DFT results

According to r2SCAN+rVV10, amorphous N0.3766Si0.3636H0.2597 (ρ = 2.3 g/cm³) (remark: a learned potential made the glass) has a phonon contribution to the entropy at 300 K of 1.158 k_B per atom and a zero-point vibrational energy of 138 meV/atom. At the r2SCAN meta-GGA level, intermetallic V2WAl in #123 shows a cohesive energy of 5.42 eV per atom, a N(EF) of 0.72 per eV per atom, an unrenormalized Sommerfeld coefficient γ0 of 6.84 mJ/(mol K²), a density ρ of 9.02 g/cm³ and an E_form (SOC) of -0.181 eV per atom. At the r2SCAN meta-GGA level, intermetallic CaZrIr2 in #123 shows an energy above the convex hull of 11 meV/atom, a cohesive energy of 6.22 eV per atom, a N(EF) of 0.31 per eV per atom, an unrenormalized Sommerfeld coefficient γ0 of 2.92 mJ/(mol K²), a density ρ of 11.37 g/cm³ and an E_form (SOC) of -0.693 eV per atom. According to r2SCAN meta-GGA, cubic Laves phase NdIr2 (remark: 4f levels left out) has an energy above the convex hull of 0.0 meV/atom, a N(EF) of 0.40 per eV per atom, an unrenormalized Sommerfeld coefficient γ0 of 2.82 mJ/(mol K²), a density ρ of 15.7 g/cm³ and an E_form (SOC) of -0.795 eV per atom. As measured, NdIr2 (Fd-3m) has a formation enthalpy of -202.8 kJ/mol (powder, direct synthesis calorimetry). According to r2SCAN, harmonic, at constant volume, the calcium hafnium oxide CaHf5O11 in #63 has a harmonic heat capacity CV at 298 K (r2SCAN) of 330 J/(mol K). According to PBEsol+DMFT, intermetallic FeCo3Ni in #25 (remark: not the ground state) has an electronic specific-heat coefficient γ of 61.40 mJ/(mol K²). According to r2SCAN, harmonic, at constant volume, ZrCoGa in P-62m has a harmonic heat capacity CV at 298 K (r2SCAN) of 70.2 J/(mol K). According to r2SCAN+U, Mn3(PO4)2 in #14 has a lattice vibrational entropy at 50 K of 17 J/(mol K), a lattice vibrational entropy at 100 K of 62 J/(mol K), a lattice vibrational entropy at 200 K of 159 J/(mol K), a lattice vibrational entropy at 298 K of 238 J/(mol K), a lattice vibrational entropy at 600 K of 417 J/(mol K) and a lattice vibrational entropy at 1000 K of 569 J/(mol K). In experiments on Mn3(PO4)2 (phase not stated), the standard entropy is 300 J/(mol K) (298 K). According to r2SCAN meta-GGA, intermetallic Pt6Zn3Ga in #11 has an energy above the convex hull of 45 meV/atom, a cohesive energy of 4.67 eV per atom, a N(EF) of 0.35 per eV per atom, an unrenormalized Sommerfeld coefficient γ0 of 8.3 mJ/(mol K²), a density ρ of 16.35 g/cm³ and an E_form (SOC) of -0.499 eV per atom. At the r2SCAN meta-GGA level, ScZn in Pnma shows an energy above the convex hull of 45 meV/atom, a cohesive energy of 3.11 eV per atom, a N(EF) of 0.78 per eV per atom, an unrenormalized Sommerfeld coefficient γ0 of 3.70 mJ/(mol K²) and a density ρ of 4.99 g/cm³. According to r2SCAN meta-GGA, epsilon-VO(PO4) in #9 has a Cv(50 K) of 14.0 J/(mol K), a Cv(100 K) of 41.3 J/(mol K), a Cv(200 K) of 84.7 J/(mol K), a Cv(298 K) of 112.0 J/(mol K), a Cv(600 K) of 149.8 J/(mol K) and a Cv(1000 K) of 164.5 J/(mol K). According to PBEsol+DMFT at 600 K with a fixed double counting, paramagnetic, the cobalt silicide CoSi in #14 (double counting: fixed, bands: pbesol, kelvin: 600) has a DMFT-calculated electronic gap of the paramagnet of 0.0 eV, a ratio of the DMFT effective mass to the band mass of 1.26, a Sommerfeld coefficient γ per formula unit from DMFT of 0.6 mJ/(mol K²), a maximum persistent local moment μ_loc (one Cartesian component, paramagnetic DMFT) of 0.00 μ_B and a largest DMFT instantaneous local moment m_inst along the spin quantisation axis of 1.32 μ_B. Experiment gives CoSi (P213) a Sommerfeld coefficient of 1 mJ/(mol K²) (at a low temperature, from the heat capacity, on a single crystal).